We ran LDA on AgCuSi in P63/mmc and found that its density of states N(E) averaged over approximately E$_F$ ± 0.2 eV is 0.312 states/eV per atom.
We ran rev-vdW-DF2 on ScPd$_3$ in Pm$\bar{3}$m (on the lattice of TiPd3) and found that its density of states N(E) averaged over approximately E$_F$ ± 0.2 eV is 0.669 states/eV per atom and its average electron speed at the Fermi level is 3.750 10⁵ m/s.
We ran PBEsol on Ti2CS in P63/mmc (+2% biaxial strain in the (0001) plane, other dimensions held) and found that its density of states N(E) averaged over approximately E$_F$ ± 0.2 eV is 0.268 states/eV per atom, its strain energy is 13.49 meV per atom and its mean in-plane stress σ$_∥$ (positive = tensile) is 8.461 GPa.
We ran r²SCAN on delta-titanium(III) nitride and found that its density of states N(E) averaged over approximately E$_F$ ± 0.2 eV is 0.383 states/eV per atom and its average electron speed at the Fermi level is 7.680 10⁵ m/s.
When D022 TaGa$_3$ (+1.2% biaxial strain in the (001) plane) is calculated with r²SCAN, the density of states N(E) averaged over approximately E$_F$ ± 0.2 eV is 0.166 states/eV per atom, the strain energy is 4.607 meV per atom and the mean in-plane stress σ$_∥$ (positive = tensile) is 3.837 GPa.
When fcc iridium is calculated with PBEsol, the density of states N(E) averaged over approximately E$_F$ ± 0.2 eV is 0.894 states/eV per atom, the average electron speed at the Fermi level is 8.023 10⁵ m/s, the Voigt–Reuss–Hill shear modulus is 244.5 GPa, the VRH-averaged elastic modulus E is 606.3 GPa, the C$_{11}$ is 648.3 GPa and the C$_{12}$ is 258.1 GPa. As measured, it has a shear modulus of 209.9 GPa, a Young's modulus of 517 GPa (fcc, 293 K, static), a C11 of 580 GPa (single crystal, 300 K) and a C12 of 249 GPa (fcc).
We ran PBEsol on alpha-elemental tin in Fd$\bar{3}$m and found that its density of states N(E) averaged over approximately E$_F$ ± 0.2 eV is 0.068 states/eV per atom, its Voigt–Reuss–Hill shear modulus is 21.77 GPa, its VRH-averaged elastic modulus E is 55.75 GPa, its C$_{11}$ is 62.79 GPa, its C$_{12}$ is 32.15 GPa and its C$_{44}$ is 27.54 GPa. Experimentally, it has a C11 of 69 GPa (cubic, single crystal), a C12 of 29.3 GPa (gray tin) and a C44 of 36.2 GPa (inelastic neutron scattering). Experimentally, Sn (I41/amd) has a shear modulus of 18 GPa and a Young's modulus of 45 GPa (293 K).
When L21 HfCu$_2$Al is calculated with WC, the density of states N(E) averaged over approximately E$_F$ ± 0.2 eV is 0.301 states/eV per atom and the average electron speed at the Fermi level is 7.652 10⁵ m/s.